Calculated properties

When Zr2N (space group P4_2/mnm) is calculated with r²SCAN, the first-neighbor distance r(Zr–N) is 2.27 angstrom.

When FeNiPd4 (space group Cmmm) is calculated with r2SCAN + spin-orbit coupling, the μ_orb of Ni (spins ∥ c) is 0.057 μ_B and the orbital moment μL of Ni for spins parallel to the a axis is 0.062 μ_B.

We ran r2SCAN+rVV10 on C18H10Cl2Sb2O4 (space group P2_1/c) (remark: doubtful: it includes the strain energy of another functional's geometry) and found that its enthalpy of formation is -0.12 eV/atom.

We ran SevenNet-l3i5 (machine-learned potential) on AgLa2C3O9F (space group P-6m2) and found that its enthalpy of formation is -2.17 eV/atom.

When ordered Cd0.4Hg0.6Te (space group Imm2) is calculated with HSE06, the enthalpy of formation is -0.40 eV/atom.

We ran r²SCAN on Y4Ga2O9 (space group P2_1/c) and found that its bulk modulus is 123 GPa.

We ran r²SCAN on ordered In0.4Ga0.6 (space group R-3m) and found that its 450 nm reflectance is 86 %, its 550 nm reflectance is 82 %, its 633 nm reflectance is 83 % and its 650 nm reflectance is 83 %.

We ran r²SCAN on Ba(OCN)I (space group Pnma) and found that its EFG tensor eigenvalue Vzz for O is 11.1 ×10²¹ V/m², its electric field gradient asymmetry η at the oxygen nucleus is 0.10, its O quadrupolar coupling constant CQ (absolute value) is 6.86 MHz, its highest nuclear quadrupole resonance frequency of oxygen is 2.06 MHz, its EFG tensor eigenvalue Vzz for N is -0.91 ×10²¹ V/m² and its electric field gradient asymmetry η at the nitrogen nucleus is 0.21.

When Li2C2O2N8·4H2O (space group P-1) is calculated with r2SCAN+rVV10, the mean on-site force constant Φii of Li is 50 N/m, the mean on-site force constant Φii of C is 835 N/m, the mean on-site force constant Φii of O is 476 N/m, the mean on-site force constant Φii of N is 643 N/m and the mean on-site force constant Φii of H is 267 N/m.

When Ca3LaP3 (space group P213) is calculated with r²SCAN, the electron polaron coupling constant α is 1.54, the conduction-band polaron binding energy is 55 meV, the Fröhlich electron-phonon coupling parameter for holes is 0.858, the Eb (hole polaron) is 30 meV, the polaronic hole mass is 0.55 m₀ and the averaged LO-phonon energy ELO is 35 meV.

We ran r2SCAN+rVV10 on La2AgAs (space group Cmcm) and found that its first-neighbor distance r(La–As) is 2.95 angstrom and its first-neighbor distance r(La–Ag) is 3.09 angstrom.

When Li2CdGe (space group Fm-3m) is calculated with r²SCAN, the first-neighbor distance r(Li–Cd) is 2.76 angstrom and the first-neighbor distance r(Li–Ge) is 2.76 angstrom.

We ran r²SCAN on RbUBS4 (space group P21/m) and found that its electron band mass is 4.40 m₀.

We ran HSE06 + spin-orbit coupling on electrons in SrYScTe4 (space group P2/m) and found that its Seebeck coefficient (1e+18 cm⁻³ doping, 900 K) is -382 μV/K, its Seebeck coefficient (1e+19 cm⁻³ doping, 900 K) is -427 μV/K, its Seebeck coefficient (1e+20 cm⁻³ doping, 900 K) is -246 μV/K and its Seebeck coefficient (1e+21 cm⁻³ doping, 900 K) is -98 μV/K.

When Mg6MnVO8 (space group P4/mmm) is calculated with HSE06, the maximum absolute local magnetic moment on Mn (atomic-sphere integration) is 4.15 μ_B and the maximum absolute local magnetic moment on V (atomic-sphere integration) is 2.20 μ_B.

In experiments on Hf (P63/mmc), the electron–phonon coupling constant is 0.34 (by McMillan's formula, from Tc and Debye temperature, mu* = 0.13) and the superconducting temperature is 0.128 K. When Hf (space group P6/mmm) is calculated with PBEsol + spin-orbit coupling, the total e–ph coupling constant is 0.42, the relative contribution of the three lowest phonon branches to λ is 41 %, the superconducting Tc is 0.30 K, the anisotropic superconducting transition temperature is 0.33 K, the superconducting transition temperature from the McMillan formula is 0.34 K and the Allen–Dynes Tc is 0.35 K.

When ScRh6Si4 (space group P-6m2) is calculated with r²SCAN, the plasma energy ħω_p is 3.18 eV, the RMS Fermi velocity is 4.01 ×10⁵ m/s, the interconnect figure of merit ρλ is 21.5 ×10⁻¹⁶ Ω m², the ωp,min is 2.94 eV, the maximum plasma frequency is 3.61 eV and the figure of merit ρλ along the optimal transport axis is 17.7 ×10⁻¹⁶ Ω m².

When IrPbTe4 (space group P2/m) is calculated with LDA (remark: doubtful: it includes the strain energy of another functional's geometry), the enthalpy of formation is -0.18 eV/atom.

When the (11-2) surface of SrCoF5 (space group C2/c) (ending in F over F, F and Sr, from the bulk band edges) is calculated with r2SCAN+U, the surface ionization potential (IP) is 8.68 eV.

We ran r2SCAN+rVV10 with HSE06 band edges on Se-site Cl (ClSe) in AgInP2Se6 (space group P-31c) and found that its (−/+) defect level above the top of the valence band is 0.85 eV and its (−/+) defect level below the bottom of the conduction band is 0.60 eV.

When a (011)-oriented surface of Ag3AuF8 (space group C222) (outermost layer F, subsurface 3 F) is calculated with r²SCAN, the magnetization integrated within the sphere around each topmost Ag atom is 0.25 μ_B.

When La2YAs3 (space group P-3m1) is calculated with r2SCAN+rVV10, the bulk modulus is 75 GPa.

We ran r²SCAN on LaYCo (space group Cm) and found that its ρλ along the worst axis is 69.4 ×10⁻¹⁶ Ω m².

We ran r²SCAN on PtSi (space group R-3m) and found that its lightness (L*) is 81, its a* is -1, its CIE b* is 9 and its C*ab is 9.

We ran PBEsol+DMFT at 600 K with a fixed double counting, paramagnetic on V2MnNi (space group Fm-3m) (double counting: fixed, bands: pbesol, kelvin: 600) and found that its charge gap of the paramagnetic DMFT solution is 0.0 eV, its m*/m_band (DMFT) is 1.41, its Sommerfeld constant per formula unit calculated within DMFT is 15.5 mJ/(mol K²), its long-time local moment from DMFT is 0.34 μ_B and its maximum DMFT instantaneous local moment √⟨m_z²⟩ is 1.94 μ_B.

We ran r²SCAN on Ta4W3Ir (space group Pmmm) and found that its average volume per atom is 16.6 A^3/atom.

When C7H11O15S2Sc3 (space group P-1) is calculated with r2SCAN+rVV10 shifted to the HSE06 gap, the direct absorption onset at α = 1 μm⁻¹ is 4.77 eV, the calculated onset–gap separation (E_onset − E_gap) is 0.06 eV, the direct absorption onset at α = 10 μm⁻¹ is 5.14 eV, the direct absorption coefficient at 589 nm is 0.00 per μm and the ideal solar cell efficiency η (thickness L = 0.5 μm, direct absorption) is 0.0 %.

We ran r²SCAN on Ta2MoAu (space group Fm-3m) and found that its average volume per atom is 17.2 A^3/atom.

When Ag2MnTeO6 (space group P-31c) is calculated with HSE06+D3 (remark: the magnetic order is undecided), the total magnetic moment per atom is 0.00 μB/atom.

We ran PET-OMat-S (machine-learned potential) on Cu2AuInTiSe4 (space group P-42m) and found that its enthalpy of formation is -0.43 eV/atom.

We ran r2SCAN+rVV10 on LiBa2N (space group P4_2/nmc) and found that its calculated bandgap is 0.00 eV.

When Fe2VSi (space group Fm-3m) is calculated with r²SCAN, the second-order elastic constant C11 is 351 GPa, the second-order elastic constant C12 is 138 GPa and the second-order elastic constant C44 is 151 GPa.